Task: estimate the HSE06+SOC result for hole-type charge carriers in Hf₃ZrS₈ in R-3m, no. 166.
Answer: Seebeck coefficient at 300 K (doping 1e+18 per cm³) 615 μV/K, Seebeck coefficient at 300 K (doping 1e+19 per cm³) 416 μV/K, Seebeck coefficient at 300 K (doping 1e+20 per cm³) 218 μV/K and Seebeck coefficient at 300 K (doping 1e+21 per cm³) 55 μV/K

Q: What does HSE06 give for AgO (silver(I,III) oxide) in P2₁/c, no. 14?
A: The computed least direct gap is 1.09 eV and the computed band gap with spin-orbit coupling is 0.87 eV.
Measurements on AgO (P21/c) find a band gap of 1.1 eV (upper end of a quoted experimental range).

Task: estimate the r2SCAN result for VMn2Rh3 in Pmmm.
Answer: net magnetic moment 0.08 μB per atom

Q: What does r2SCAN give for corundum-type Mg₄Nb₂O₉?
A: The electron self-trapping energy is 0.56 eV, the depth of the self-trapped electron's level is 1.44 eV and the depth of the level of an electron self-trapped on Nb is 1.44 eV.

Q: What does r²SCAN+U give for SrMnTaO₅ in C2/c, no. 15?
A: The hole mass (at 16° from the normal to the ab plane) is 1.9 m_e, the hole mass (along b) is 8.5 m_e and the hole mass (at 16° from a) is 12 m_e.

Q: What does r2SCAN give for MgMnCu₄Ga₂ in P4/mmm, no. 123?
A: The formation energy is -0.13 eV per atom.

Task: estimate the r²SCAN+U result for AcCdCr₂O₈ in I-4m2, no. 119.
Answer: distance to the next valence band of its spin 2.00 eV

Task: estimate the HSE06 result for TiNb₂Ga₃ in Cmmm, no. 65 (same cell size and shape as TiV₂Ga₃).
Answer: density of states within about 0.2 eV of the Fermi level 0.246 states/eV per atom, shear modulus (Hill average) 98.42 GPa, Young's modulus (Hill average) 259.4 GPa, Poisson's ratio (Hill average) 0.318, longitudinal speed of sound in a polycrystal 6.549 km/s and transverse speed of sound in a polycrystal 3.385 km/s

Task: estimate the r²SCAN+rVV10 result for Bi(0001) on TaC(001) (rock salt structure).
Answer: work of separation 0.710 J/m², work of adhesion (at most twice the metal's surface energy) 0.622 J/m², contact angle 0 degrees and spacing 2.91 Å

Q: What does r²SCAN+U give for Mn₂VO₅ in Pnma, no. 62 (remark: without LO-TO splitting)?
A: The highest zone-center phonon frequency is 926 cm⁻¹.

Q: What does r2SCAN give for ScFeCo₂ in R-3m, no. 166?
A: The elastic constant (C11) is 209 GPa, the elastic constant (C12) is 124 GPa, the elastic constant (C13) is 95.5 GPa, the elastic constant (C33) is 270 GPa, the elastic constant (C44) is 65.0 GPa and the elastic constant (C14) is 13.4 GPa.

Q: What does r²SCAN+SOC give for electrons in the conduction band of cubic barium bismuthate in Fm-3m, no. 225 (remark: The undoped crystal's own electrons and holes change the coefficient by 10 μV/K or more up to 10²⁰ per cm³ at 300 K, up to 10²⁰ at 600 K and up to 10²⁰ at 900 K, and the second set's often at heavier doping and lower temperature too. Those values, of which some even have their sign reversed, hang on the overlap, and on giving electrons and holes the same relaxation time. r2SCAN can close a real gap. HSE06 gives these bands a gap of 0.26 eV)?
A: The highest power factor over relaxation time (300 K) is 5.4 ×10¹⁰ W/(m K² s), the highest power factor over relaxation time (600 K) is 16 ×10¹⁰ W/(m K² s) and the highest power factor over relaxation time (900 K) is 28 ×10¹⁰ W/(m K² s).

Task: estimate the r2SCAN result for YIrO₄ in P2₁/c, no. 14.
Answer: largest atomic moment 0.71 μB, magnetisation 0.00 T and lead of parallel spins over the best other order -41 meV per magnetic atom

Q: What does r2SCAN give for Hg₃TeSe₂ in Pm, no. 6?
A: The formation energy is -0.21 eV per atom.

Task: estimate the MACE-MPA-0 (machine-learned potential) result for CsCaSbCl₆ in P312, no. 149 ((0001) biaxial strain, ε = +1%).
Answer: volume 39.9 Å³ per atom

Q: What does r2SCAN give for La₂Fe₂O₅S₂ in C2/m, no. 12?
A: The net magnetic moment is 0.00 μB per atom.

Q: What does HSE06 give for the Sc_Hf–Y_Hf pair in HfO₂ (hafnia) in Pca2₁, no. 29 (remark: shallow levels aren't counted)?
A: The lowest stable charge is -2 e.

Task: estimate the r²SCAN+rVV10 result for C₇H₇MnN₇O in Cc, no. 9.
Answer: highest phonon frequency 3221 cm-1, mean phonon frequency 984 cm-1, Debye temperature of the mean phonon frequency 1887 K, widest phonon gap 844 cm-1, zero point energy 182.9 meV/atom and isochoric specific heat at 298 K 0.999 J/(g K)

Task: estimate the r²SCAN with HSE06 band edges result for the Cl_O defect in pyrite-type magnesium peroxide (assuming phase equilibrium with the bulk decomposition products).
Answer: formation energy with Fermi level in mid gap 3.62 eV

Task: estimate the r2SCAN result for YCoSi3 in I4mm.
Answer: electrons per atom (filled shells, Y 4d) 2.3, band centre from the Fermi level (filled shells, Y 4d) -3.59 eV, electrons per atom (filled shells, Co 3d) 8.1, band centre from the Fermi level (filled shells, Co 3d) -2.41 eV, electrons per atom (filled shells, Si 3p) 2.8 and band centre from the Fermi level (filled shells, Si 3p) -4.31 eV

Task: estimate the r2SCAN result for SrRh₂Zn₉ in I4₁/amd, no. 141.
Answer: nearest neighbours (Rh–Zn) 2.56 Å and nearest neighbours (Sr–Zn) 3.34 Å

Q: What does r2SCAN give for MgGeN₂ (magnesium germanium nitride) in R3m, no. 160 (+1% [0001] uniaxial strain, lateral dimensions fixed)?
A: The lowest optical phonon at the zone centre (negative if imaginary) is 163.0 cm⁻¹.

Task: estimate the r2SCAN result for Ti₃Rh₂Au in P4/mmm, no. 123.
Answer: wavelength (dip in reflectance) 440 nm and reflectance (dip in reflectance) 46 %

Q: What does HSE06 give for CrF₂ (chromium(II) fluoride) in P2₁/c, no. 14 (temperature: 300) (remark: without scattering by spins)?
A: The lattice thermal conductivity in its best direction at 300 K by the Boltzmann equation in HSE06 is 9.75 W/(m K), the mean lattice thermal conductivity with one isotope of each element at 300 K by the Boltzmann equation in HSE06 is 5.53 W/(m K), the lattice thermal conductivity along a at 300 K by the Boltzmann equation in HSE06 is 4.28 W/(m K), the lattice thermal conductivity along b at 300 K by the Boltzmann equation in HSE06 is 4.83 W/(m K) and the lattice thermal conductivity along c at 300 K by the Boltzmann equation in HSE06 is 9.74 W/(m K).

Q: What does HSE06 give for NaCu2NiCl6 in P-1?
A: The sizes of the largest moments within atomic spheres (Ni) is 1.69 μB and the sizes of the largest moments within atomic spheres (Cu) is 0.35 μB.

Q: What does r2SCAN give for Ni4Sn5Ge3 in P-43m (+2.4% uniaxial strain along [001])?
A: The density is 7.820 g/cm³, the mean distance to the nearest neighbour is 2.608 Å, the shortest distance from Sn to its first shell of neighbours is 2.577 Å, the longest distance from Sn to its first shell of neighbours is 2.669 Å and the mean transverse strain is -0.663 %.

Q: What does r²SCAN+U shifted to the HSE06 gap give for Sr2NbVO6 in C2/m?
A: The computed onset above band gap is 0.64 eV, the onset of direct absorption at 10 per μm is 2.69 eV, the direct absorption at 589 nm is 0.00 per μm and the efficiency of an ideal solar cell 0.5 μm thick by direct absorption is 7.5 %.

Q: What does r²SCAN+rVV10 with HSE06 band edges give for the Hᵢ defect in Cd₃ZnTe₄ in I-42m, no. 121 (growth conditions giving the lowest defect formation energy)?
A: The formation energy with Fermi level at valence band top (charge +1) is 1.11 eV and the formation energy with Fermi level at valence band top (charge -1) is 3.14 eV.

Q: What does r²SCAN+rVV10 give for Na₈HfSb₄ in Fd-3m, no. 227?
A: The computed least direct gap is 1.73 eV and the computed band gap with spin-orbit coupling is 1.53 eV.

Q: What does r2SCAN give for Ag₂MgTiS₄ in I-4, no. 82?
A: The rms displacement along one axis at 298 K (Ag) is 0.189 Å, the rms displacement along one axis at 298 K (Mg) is 0.141 Å, the rms displacement along one axis at 298 K (Ti) is 0.112 Å and the rms displacement along one axis at 298 K (S) is 0.138 Å.

Q: What does r2SCAN give for FeNi₃Si₂P₁₀ in P-1, no. 2?
A: The bulk modulus is 142 GPa.

Task: estimate the PBEsol result for YAuO2 in R-3m.
Answer: hole mass (harmonic mean over directions) 0.515 m_e, shear modulus (Hill average) 28.70 GPa, Young's modulus (Hill average) 80.02 GPa, elastic constant C11 177.0 GPa and elastic constant C12 68.41 GPa